First-principles data

r2SCAN meta-GGA run on ZnTeO3 (space group Pbca), at 300 K finished: wavenumber below which modes carry 50% of the heat in a polycrystal with 100 nm grains = 44 cm-1, wavenumber below which modes carry 90% of the heat in a polycrystal with 100 nm grains = 166 cm-1
r²SCAN with HSE06 band edges run on GaAl₂As₃ (space group Cc, no. 9), point defect Hᵢ, in the growth that favours it most finished: energy of defect formation with the Fermi level at the gap centre = 2.04 eV
r²SCAN+rVV10 run on Cs₅RbI₆ (space group C2/m, no. 12) finished: elastic modulus c11 = 17.9 GPa, elastic modulus c12 = 6.1 GPa, elastic modulus c13 = 10.1 GPa, elastic modulus c22 = 17.8 GPa, elastic modulus c23 = 10.1 GPa, elastic modulus c33 = 13.8 GPa
r²SCAN+rVV10 run on Cm₂Cu₂I (space group P6̄m2, no. 187) finished: formation energy with SOC = -0.546 eV/atom, density of states at the Fermi level with spin-orbit coupling = 0.46 per eV per atom
r2SCAN meta-GGA run on CaMgAuIn (space group Amm2, no. 38) finished: density of states at the Fermi level with spin-orbit coupling = 0.39 per eV per atom
vdW-DF3-opt2 run on RbSb (space group P2₁2₁2₁, no. 19) finished: E_form = -0.46 eV/atom; vs measured: formation enthalpy -100 kJ/mol (298.15 K, National Bureau of Standards selected value)
HSE06 hybrid DFT run on Ag₂ZnSeBr₂ (space group Cmc2₁, no. 36) finished: calculated electronic band gap = 2.27 eV
r2SCAN meta-GGA run on NiIrZn2 (space group P4/mmm) finished: Vzz at the Ni nucleus = -0.67 ×10²¹ V/m², nickel electric field gradient (EFG) asymmetry parameter = 0.00, magnitude of e²qQ/h at the Ni site = 2.63 MHz, maximum nickel nuclear quadrupole resonance (NQR) frequency = 1.31 MHz, Vzz at the Zn nucleus = 4.56 ×10²¹ V/m², zinc electric field gradient (EFG) asymmetry parameter = 0.64
SG4 run on Nb5Au (space group C2/m) finished: DOS within ~0.2 eV of EF = 0.955 states/eV per atom
r²SCAN with HSE06's opening run on amorphous SiO2/largely crystalline HfO2 with an oxide layer of 50% Ba and 50% Tl, at 10.9×10¹⁴ cations/cm² (remark: a learned potential made the glass; this method failed its lab check) finished: calculated slab band gap = 3.372 eV
r²SCAN+rVV10 run on Sc₅Pd₄Si₆ (space group Immm, no. 71) finished: bulk modulus K = 135 GPa
optB86b-vdW run on InPd₆Te (space group P4/mmm, no. 123), +2% uniaxial strain along [110], other dimensions held finished: DOS within ~0.2 eV of EF = 0.537 states/eV per atom
r²SCAN with spin–orbit coupling run on BaSrZrSnO6 (space group F-43m), electrons finished: Seebeck coefficient S at T = 900 K and doping concentration 1e+18 cm⁻³ = -750 μV K⁻¹, Seebeck coefficient S at T = 900 K and doping concentration 1e+19 cm⁻³ = -552 μV K⁻¹, Seebeck coefficient S at T = 900 K and doping concentration 1e+20 cm⁻³ = -359 μV K⁻¹, Seebeck coefficient S at T = 900 K and doping concentration 1e+21 cm⁻³ = -193 μV K⁻¹
r²SCAN+U run on Ca₂MnSbO₆ (space group P1̄, no. 2) finished: width of the fully spin-polarized energy window below the VBM = 1.23 eV, E_CBM(opposite spin) − E_CBM = 1.33 eV
r²SCAN+U run on CsBaTiF₆ (space group Imma, no. 74) finished: E_hull = 37 meV atom⁻¹, mass per unit volume = 4.11 g/cm³
r²SCAN+rVV10 run on CsNaSe (space group P4/nmm, no. 129) finished: electron density-of-states effective mass = 0.27 m₀, effective density of states for electrons at room temperature = 3.4e+18 cm^-3, energy separation between the two lowest conduction bands = 0.13 eV, hole effective mass = 1.8 m₀, effective hole mass for density of states calculations = 2.8 m₀, effective DOS Nv (T = 300 K) = 1.2e+20 cm^-3
r2SCAN meta-GGA run on TaV₂AuN (space group P4/mmm, no. 123) finished: interband part of Im ε(ω) at a photon energy of 3 eV = 15, interband part of Im ε(ω) at a photon energy of 5 eV = 7.2
r²SCAN+rVV10 run on Ti₂AgGa (space group Fm3̄m, no. 225) finished: cell volume per atom = 16.3 Å³/atom
HSE06 with spin–orbit coupling run on CuInTeS (space group R3m, no. 160) finished: σaa/τ at zero doping and T = 300 K = 46 ×10¹⁸ per Ω m s, σaa/τ at zero doping and T = 600 K = 47 ×10¹⁸ per Ω m s, σaa/τ at zero doping and T = 900 K = 51 ×10¹⁸ per Ω m s, intrinsic c-axis conductivity per unit relaxation time (σc/τ) at room temperature = 23 ×10¹⁸ per Ω m s, intrinsic c-axis conductivity per unit relaxation time (σc/τ) at T = 600 K = 24 ×10¹⁸ per Ω m s, intrinsic c-axis conductivity per unit relaxation time (σc/τ) at T = 900 K = 26 ×10¹⁸ per Ω m s
r2SCAN meta-GGA run on BaPdF₄ (space group I4/mcm, no. 140), at 300 K finished: wavenumber below which modes carry 50% of the heat in a polycrystal with 100 nm grains = 42 cm-1, wavenumber below which modes carry 90% of the heat in a polycrystal with 100 nm grains = 131 cm-1
r²SCAN+rVV10 run on C₃HF₆KO₄S₂ (space group C2/c, no. 15) finished: effective DOS Nv (T = 300 K) = 2.2e+21 cm^-3, splitting of the top two valence bands = 0.00 eV
r2SCAN meta-GGA run on A-type La₂O₃, V_O-V_O (remark: v_O–v_O(+4) may not be converged) finished: pair binding energy for (V_O-V_O)[4+] from V_O[2+] + V_O[2+] (positive means attraction) = -0.84 eV
r2SCAN meta-GGA run on YAsO₃ (space group R3m, no. 160), at 300 K finished: a-axis κph within one 100 nm crystallite = 5.2 W/(m K), lattice thermal conductivity along the b axis within a single 100 nm grain = 5.2 W/(m K), intragrain lattice thermal conductivity along c for a grain size of 100 nm = 3.1 W/(m K)
r²SCAN+U run on ZnMnP₂O₇ (space group P2₁/c, no. 14) finished: me* along b = 0.46 m₀, electron effective mass me* at 18° to [101̄] = 0.47 m₀, electron effective mass me* at 2° to [101] = 0.55 m₀
r²SCAN+rVV10 run on Hf3Po2 (space group I4/mmm) finished: cell volume per atom = 26.4 Å³/atom
r2SCAN meta-GGA run on Nb2W3B2 (space group C2/m) finished: elastic modulus c46 = -12.3 GPa
r2SCAN meta-GGA run on Mg4Cu3Au (space group P4/mmm) finished: E_form = -0.20 eV/atom
r²SCAN+rVV10 run on Nd₂Te₅ (space group Cmcm, no. 63) finished: bare conduction-electron plasma energy Ep = 5.53 eV, lowest of the three principal unscreened plasma energies = 0.11 eV, lowest plasmon energy = 2.22 eV, width Δ(ħω) of the transparency band above the plasmon = 0.00 eV, αs (opaque sample) = 46 %
r2SCAN meta-GGA run on ordered Ba₀.₅Sr₀.₅TiO₃ (space group I4mm, no. 107) (remark: has imaginary modes) finished: softest phonon mode frequency (negative if unstable) = -92 cm-1, maximum phonon frequency = 804 cm-1
r2SCAN meta-GGA run on Nb4Cr2C3P3 (space group C2/c) finished: average net Bader charge per Nb atom = 1.61 e, average net Bader charge per Cr atom = 1.16 e, average net Bader charge per C atom = -1.76 e, average net Bader charge per P atom = -1.16 e
GFN1-xTB (tight binding) run on Zr₂Se (space group P3̄m1, no. 164) finished: lowest optical-branch frequency at the BZ center (negative for an imaginary mode) = 58.14 cm-1
r2SCAN meta-GGA run on CaRu₂Zn₃ (space group P6/mmm, no. 191) finished: bulk modulus K = 120 GPa